First-principles data

PBE gives Ce₂Ni₂Sn (space group Immm) an atomic volume of 21 A^3/atom. r2SCAN+rVV10 predicts that Cs₂SnCl₄ (space group I4/mmm) has an atomic volume of 37 A^3/atom. PET-MAD-S 1.6 (machine-learned potential) predicts that AlNbC (space group R3m) has an atomic volume of 13 A^3/atom. optB88-vdW predicts that carbon (C) (space group R3̄m) (external pressure of 2 GPa) has an atomic volume of 9 A^3/atom. When C (Fd-3m) at ambient pressure is measured, the volume is 5.67 Å³/atom (313 K, diffraction).